Simulation summary

According to r²SCAN, LaCu2Au (Cmcm, no. 63) has a computed band gap with spin-orbit coupling of 0.00 eV.

At the r²SCAN level, TaNb2Mo (F-43m) shows a computed band gap with spin-orbit coupling of 0.00 eV.

According to r2SCAN+rVV10, Na2PaU2S6 (C2/m, no. 12) has a computed band gap with spin-orbit coupling of 0.00 eV.

At the HSE06 level, a random alloy of ZnGeAs1.5P0.5 (I-42d) shows a computed band gap with spin-orbit coupling of 1.28 eV.

At the r2SCAN+rVV10 level, Y8Ge3Te4S (R-3m) shows a computed band gap with spin-orbit coupling of 0.00 eV.

At the HSE06 level, a random mixed crystal of GaxSc1−xTaO4 (x = 0.9) (P2/c, no. 13) shows a computed band gap with spin-orbit coupling of 5.18 eV, a computed least direct gap of 5.48 eV and a computed gap bowing of 0.66 eV.

At the r2SCAN+rVV10 level, RbLiUSe3 (P21/m, no. 11) shows a computed band gap with spin-orbit coupling of 0.00 eV.

According to r²SCAN, Cu3Au4Al (I4/mmm, no. 139) has a computed band gap with spin-orbit coupling of 0.00 eV.

At the r2SCAN's bands with HSE06's correction to the gap (with spin-orbit coupling) level, K2InGaSn4 (Cc, no. 9) (temperature: 600, carriers: holes, doping: 19) shows a computed band gap with spin-orbit coupling of 0.78 eV.

At the HSE06 level, Au7In2Bi (Cmmm, no. 65) shows a computed band gap with spin-orbit coupling of 0.00 eV.

According to r²SCAN, Y5Sn3C (P63/mcm, no. 193) has a computed band gap with spin-orbit coupling of 0.00 eV.

At the HSE06 level, a random mixed crystal of Sr(InxY1−x)2O4 (x = 0.25) (Pnma, no. 62) shows a computed band gap with spin-orbit coupling of 4.89 eV.

According to r²SCAN, PtSn4 (Ccce, no. 68) has a computed band gap with spin-orbit coupling of 0.00 eV. In the lab, it shows a band gap of 0 eV (orthorhombic PtSn4 type, metallic, no gap).

At the HSE06 level, Ca2InSnN (P4/mmm, no. 123) shows a computed band gap with spin-orbit coupling of 0.00 eV.

At the r²SCAN level, MnNi2Au (P4/mmm, no. 123) shows a computed band gap with spin-orbit coupling of 0.00 eV.

At the r²SCAN level, MoMnPt2 (P4/mmm, no. 123) shows a computed band gap with spin-orbit coupling of 0.00 eV.

At the HSE06 level, a random alloy of ZnSi0.125Ge0.875N2 (Pna21) shows a computed band gap with spin-orbit coupling of 3.46 eV and a computed gap bowing of 0.27 eV.

According to r2SCAN+U+rVV10, Ni2GeMoRe2O14 (P-31c, no. 163) has a computed band gap with spin-orbit coupling of 2.03 eV.

At the r²SCAN level, NaIrO3 (Cmcm, no. 63) shows a computed band gap with spin-orbit coupling of 0.00 eV.

At the HSE06 level, PtIr2Te6 (C2/m, no. 12) shows a computed band gap with spin-orbit coupling of 0.00 eV.

At the HSE06 level, ordered PtTe0.5Se0.5 (R3m, no. 160) shows a computed band gap with spin-orbit coupling of 0.00 eV.

At the HSE06 level, a random mixed crystal of MgSe1−xSx (x = 0.111) (F-43m, no. 216) shows a computed band gap with spin-orbit coupling of 3.60 eV and a computed gap bowing of 0.60 eV.

At the r²SCAN level, HfPdAs (P-62m) shows a computed band gap with spin-orbit coupling of 0.00 eV.

According to r²SCAN, FeBi2 (I4/mcm, no. 140) has a computed band gap with spin-orbit coupling of 0.00 eV.